{"formula": "Pt3Te2Se4", "sg": "C2/m", "xc": "optB86b-vdW", "ρ [g/cm^3]": 9.68, "energy relative to the most stable decomposition products [meV atom⁻¹]": 13, "total density of states (TDOS) at EF [per eV per atom]": 0.38}
{"formula": "NiRh2O4", "sg": "Imma", "case": "start: r²SCAN", "xc": "G₀W₀@r2SCAN", "QP gap Eg from r2SCAN-based G0W0 [eV]": 1.47, "G0W0/r2SCAN lowest spin-allowed direct bandgap [eV]": 1.53, "spin splitting of the conduction band edge (r2SCAN+G0W0) [eV]": 0.00, "quasiparticle spin splitting of the VB edge in r²SCAN-based G_0W_0 [eV]": 0.00}
{"formula": "Rb2KPOS3", "sg": "Cm, monoclinic", "xc": "hybrid DFT (HSE06)", "calculated lowest direct bandgap [eV]": 4.36}
{"formula": "tantalum oxydichloride (TaOCl2)", "sg": "C2/m, monoclinic", "xc": "DFT (PBE)", "ρ [g/cm^3]": 4.62, "crystal binding energy relative to isolated atoms [eV atom⁻¹]": 5.42}
{"formula": "potassium scandium double tungstate (KScW2O8)", "sg": "C2/c, monoclinic", "xc": "DFT (r2SCAN)", "calculated lowest direct bandgap [eV]": 3.69}
{"formula": "Ni3Pb2Se2", "sg": "R-3m, rhombohedral", "case": "on the lattice of Ni3Pb2S2", "xc": "DFT (PBEsol)", "calculated energy band gap [eV]": 0.00}
{"formula": "C15 MgCu2", "experiment": "volume 14.42 Å³/atom (diffraction)", "xc": "EAM (force field)", "mean atomic volume [Å^3/atom]": 15.2}
{"formula": "SrPd5", "sg": "P6/mmm, hexagonal", "experiment": "volume 18.37 Å³/atom (diffraction)", "xc": "DFT (r2SCAN)", "mean atomic volume [Å^3/atom]": 18.6}
{"formula": "CuScF4", "sg": "R-3m, rhombohedral", "xc": "DFT (r2SCAN)", "remark": "doubtful", "hole effective mass mh* harmonically averaged over directions [m_0]": 5.449}
{"formula": "TaPd2", "sg": "Immm", "xc": "DFT (r2SCAN)", "mean interband contribution to Im ε between 800 and 2500 nm": 21.9, "⟨σ_abs⟩/V over the 700–1350 nm band for a small sphere in H₂O [μm² per μm³]": 5.4, "⟨σ_abs⟩/V over the 400–700 nm band for a small sphere in H₂O [μm² per μm³]": 11.1}
{"formula": "SbIn", "sg": "Pm-3m, cubic", "case": "on the lattice of RhIn", "xc": "DFT (PBE)", "Fermi-surface average of vF [10⁵ m/s]": 16.54}
{"formula": "SbAsP", "sg": "P-3m1, trigonal", "xc": "DFT (r2SCAN)", "ρ [g/cm^3]": 4.82, "energy relative to the most stable decomposition products [meV atom⁻¹]": 93, "crystal binding energy relative to isolated atoms [eV atom⁻¹]": 2.84, "total density of states (TDOS) at EF [per eV per atom]": 0.15}
{"formula": "ordered MgI1.25Br0.75", "sg": "Cm, monoclinic", "case": "freestanding sheet, 2 layers", "xc": "PBE+D3(BJ)", "energy of cleavage [J/m2]": 0.21}
{"formula": "alpha-quartz SiO2", "sg": "P3121", "experiment": "SiO2 (P42/mnm): optical gap 8.75 eV (single crystal, 290 K, optical absorption threshold)", "xc": "HSE06@PBE", "calculated minimum direct band gap [eV]": 7.970}
{"formula": "TaGa3", "sg": "I4/mmm, tetragonal", "xc": "DFT (PBE)", "remark": "doubtful", "Fermi-surface average of vF [10⁵ m/s]": 3.730}
{"formula": "C14 CaMg2", "xc": "DFT (r2SCAN)", "ρ [g/cm^3]": 1.74, "energy relative to the most stable decomposition products [meV atom⁻¹]": -54, "crystal binding energy relative to isolated atoms [eV atom⁻¹]": 1.97, "total density of states (TDOS) at EF [per eV per atom]": 0.57}